Computed values

| Crystal | Symmetry | Case | Method | Volume [Å³/atom] | experimental value |
|---|---|---|---|---|---|
| SrCuAsF | P4/nmm | - | MS-PBEl | 19 | - |
| NaInS2 | R-3m | - | MACE-MPA-0 (machine-learned potential) | 22 | volume 20.76 Å³/atom (diffraction) |
| Os12GeSi11 | P3 | - | DFT-r2SCAN | 14 | - |
| FeCu₈ | I4/mmm | - | DFT-PBEsol | 11 | - |
| PbMg₇S₆Se₂ | P3m1 | - | DFT-HSE06 | 25 | - |
| LuGaO3 | P63cm | - | DFT-r2SCAN | 12 | - |
| CuPtAsS₂ | Cmc2₁ | - | DFT-r2SCAN | 18 | volume 17.45 Å³/atom (diffraction) |
| HgNiO₂ | R-3m | - | r2SCAN+U | 13 | - |
| Fe₈GaGe₂ | Immm | - | DFT-r2SCAN | 13 | - |
| Li3TaS3Te | R3m | - | DFT-HSE06 | 30 | - |
| ZnNiSnF₆ | P312 | - | r2SCAN+U | 14 | - |
| Ga3AlPSb3 | R3m | -0.5% biaxial strain in the (0001) plane | DFT-r2SCAN | 27 | - |